Formula  Space group  System  Functional  Remark  Result  measured
trigonal FeCoAl  P3m1  neutral antisite Fe on the Co sublattice (FeCo) (8-fold site), cell size N_atoms = 36  r²SCAN  -  highest spin moment of any atom 2.901 μ_B  -
triclinic copper selenate  P-1  -  r²SCAN+D4  -  highest spin moment of any atom 0.707 μ_B  CuSeO4 (Pnma): ordered moment 0.9 μB (for Cu, give or take 0.1, at 7.2 K, by neutron diffraction, on a powder)
zircon-type EuCrO4(110) surface  -  film 7.7 angstroms in thickness  r²SCAN  -  highest spin moment of any atom 6.481 μ_B  -
tetragonal Ag2NiGeSe4  I-4  alternating spin-up and spin-down (001) planes  HISS  -  highest spin moment of any atom 1.610 μ_B; energy with respect to the ferromagnetically initialized state -1.02 meV per Ni atom  -
cubic CsRbCdNiF6  F-43m  alternating spin-up and spin-down (111) planes  AM05  -  highest spin moment of any atom 1.639 μ_B  -
rhombohedral MnCoF6  R-3  -  BLYP  not the ground state  highest spin moment of any atom 2.690 μ_B  -
NaLi3Mn2Br4Cl4  Pm  -  LDA  -  highest spin moment of any atom 4.288 μ_B  -
orthorhombic LaCrSe3(010) surface  Pnma  film 5.9 angstroms in thickness  SOGGA  -  highest spin moment of any atom 2.930 μ_B  -